Simulation summary

r2SCAN meta-GGA gives La2RhAu2 in C2/m an elastic constant (C44) of 16.3 GPa, an elastic constant (C55) of 30.5 GPa, an elastic constant (C66) of 12.9 GPa, an elastic constant (C15) of 7.8 GPa, an elastic constant (C25) of 8.6 GPa and an elastic constant (C35) of 7.6 GPa.
r2SCAN meta-GGA predicts that Sr4Zr4O11 in P1 has a highest phonon frequency of 782 cm-1, a highest longitudinal phonon frequency at gamma of 782 cm-1, a mean phonon frequency of 285 cm-1, a Debye temperature of the mean phonon frequency of 546 K, a widest phonon gap of 70 cm-1 and a zero point energy of 53.0 meV/atom.
r2SCAN meta-GGA predicts that Y2MgNi2 in Cmmm, No. 65 has a field gradient Vzz (Ni) of 4.43 ×10²¹ V/m², a field gradient's asymmetry (Ni) of 0.50, a quadrupole coupling size (Ni) of 17.3 MHz and a highest NQR line (Ni) of 9.02 MHz.
r2SCAN + spin-orbit coupling gives negative charge carriers (e⁻) in Ba2MgC6O6N6 in R-3, No. 148 a Seebeck coefficient at 900 K (doping 1e+18 per cm³) of -784 μV/K, a Seebeck coefficient at 900 K (doping 1e+19 per cm³) of -585 μV/K, a Seebeck coefficient at 900 K (doping 1e+20 per cm³) of -387 μV/K and a Seebeck coefficient at 900 K (doping 1e+21 per cm³) of -191 μV/K.
r2SCAN with HSE06 band edges predicts that a Pd2As contact to GaN(0001) (remark: this method failed its lab check) has an electron barrier of 0.94 eV and a hole barrier of 2.21 eV.
HSE06 hybrid DFT gives a native gallium interstitial in ordered Ga0.8Al0.2Sb in R3m, No. 160 (remark: further charges may be stable) a transition level above valence band (+1/0) of 0.96 eV and a transition level below conduction band (+1/0) of 0.00 eV.
r2SCAN meta-GGA predicts that Sr7Ga16CrTe16Se16 in P2, No. 3 has a density of 4.95 g/cm³, an energy above competing phases of 41 meV/atom and a cohesive energy of 3.44 eV/atom.
r2SCAN meta-GGA gives Sc6CuIn2 in P-62m, No. 189 an absorption of a small sphere in water (400 to 700 nm) of 22 μm²/μm³ and an absorption of a small sphere in water (700 to 1350 nm) of 5.9 μm²/μm³.
r2SCAN meta-GGA predicts that La2Rh5B4 in Fmmm, No. 69 has an electrons per atom (filled shells, La 5d) of 2.0, a band centre from the Fermi level (filled shells, La 5d) of -3.29 eV, an electrons per atom (filled shells, La 4f) of 0.2, a band centre from the Fermi level (filled shells, La 4f) of -2.48 eV, an electrons per atom (filled shells, Rh 4d) of 8.1 and a band centre from the Fermi level (filled shells, Rh 4d) of -3.71 eV.
HSE06 + spin-orbit coupling gives Hg2CdTeSe2 in Cmc21, No. 36 an electron mass in the lightest direction of 0.040 m_e, an electron mass in the heaviest direction of 0.051 m_e, an electron density of states mass of 0.040 m_e, an effective density of conduction states at 300 K of 2e+17 per cm³, a hole mass of 0.80 m_e and a hole mass in the lightest direction of 0.66 m_e.
HSE06 hybrid DFT predicts that TiBi in Pm-3m, No. 221 has a density of states within about 0.2 eV of the Fermi level of 0.939 states/eV per atom and a mean Fermi velocity of 5.259 10⁵ m/s.
r2SCAN meta-GGA predicts that Sc2Hf3Si3C in P63/mcm, No. 193 has a net moment of 0.00 μB per atom.
HSE06 hybrid DFT gives Rb2CeNb2O7 in Cmcm, No. 63 a calculated band gap of 0.00 eV.
r2SCAN meta-GGA gives Y6AsN2S2 in C2/m a plasma frequency of 2.98 eV, a rms Fermi velocity of 4.26 ×10⁵ m/s, a resistivity times mean free path of 25.7 ×10⁻¹⁶ Ω m², a lowest plasma frequency of 2.46 eV, a highest plasma frequency of 3.45 eV and a resistivity times mean free path along best axis of 20.3 ×10⁻¹⁶ Ω m².
PBEsol+DMFT gives CoPd2 in Immm, No. 71 (+2.25% (001) biaxial strain) a calculated band gap of 0.00 eV.
TM predicts that SrZrSb in I4/mmm, No. 139 (+1.2% (001) biaxial strain) has a volume of 29.3 Å³ per atom.
r2SCAN meta-GGA gives Zr2MnIr in P4/mmm, No. 123 a log moment slope with log volume of 1.51 and a hydrostatic bulk modulus of 119 GPa.
r2SCAN meta-GGA predicts that YScIr2 in P4/mmm, No. 123 has a states at the Fermi level of 0.29 per eV per atom.
r2SCAN+U+rVV10 gives K2MoCl6 in C2/m, No. 12 a field gradient Vzz (K) of -0.29 ×10²¹ V/m², a field gradient's asymmetry (K) of 0.61, a quadrupole coupling size (K) of 0.427 MHz, a highest NQR line (K) of 0.226 MHz, a field gradient Vzz (Mo) of -14.3 ×10²¹ V/m² and a field gradient's asymmetry (Mo) of 0.63.
r2SCAN meta-GGA predicts that Ca2Zr2PbGeO10 in P1 (remark: doubtful) has a hole mass (harmonic mean over directions) of 3.093 m_e.
r2SCAN meta-GGA gives Pd4AgAu5 in P4/mmm, No. 123 an interband ε2 (3 eV) of 9.3 and an interband ε2 (5 eV) of 4.6.
r2SCAN+U predicts that Li2VO(SO4)2 in I4cm, No. 108 has a Curie Weiss temperature of -2.1 K.
r2SCAN meta-GGA predicts that TaRu on AlSb(001) has an interface energy of -0.28 J/m².
SCAN0 predicts that ilmenite-type ZnSnO3 has a calculated widest gap near the Fermi level of 4.483 eV and a calculated gap between filled and empty levels of 4.483 eV. In the lab, it shows an optical gap of 3.7 eV (at an unstated temperature, by optical absorption).
r2SCAN+rVV10 gives Nb(PF6)F4 in P-1, No. 2 a gap slope with pressure of 24.2 meV/GPa, a calculated gap slope with log volume of -0.34 eV, a calculated least direct gap slope with log volume of -0.37 eV and a hydrostatic bulk modulus of 14.2 GPa.
r2SCAN with HSE06 band edges gives a chlorine-on-oxygen substitution in ordered Mg0.125Cd0.875O in P3m1, No. 156 (1b site (1/3, 2/3, 0.89), under the growth conditions most favorable for the defect) (remark: further charges may be stable; Its formation energy is below zero at every Fermi level, so either the crystal takes up this defect in bulk, or a competing phase that would limit it isn't listed) a formation energy with Fermi level at valence band top (charge +1) of -1.66 eV.
r2SCAN meta-GGA gives a (10-11)-oriented surface of HfBeSi in P63/mmc, No. 194 a surface energy of 2.37 J/m².
r2SCAN with HSE06 band edges gives a zirconium-on-lutetium substitution in RbLuO2 in R-3m, No. 166 (remark: further charges may be stable) an emission width at 300 K (hole capture at charge 0) of 0.62 eV.
r2SCAN meta-GGA gives AcNiO2 in P4/mmm a bulk modulus of 148 GPa.
r2SCAN+rVV10 gives ThN(100)/ScS(100) a work of separation of 2.36 J/m², a shortest distance across of 2.23 Å and a contact potential of -0.383 eV.
r2SCAN meta-GGA predicts that Sm3SbO7 in Cmcm, No. 63 has an elastic constant (C44) of 105 GPa, an elastic constant (C55) of 89.3 GPa and an elastic constant (C66) of 83.4 GPa.
r2SCAN+rVV10 with HSE06 band edges gives GaTe(20-1) grown on Sr2NI(10-14) a valence offset (film less substrate) of -0.58 eV and a conduction offset (film less substrate) of -1.73 eV.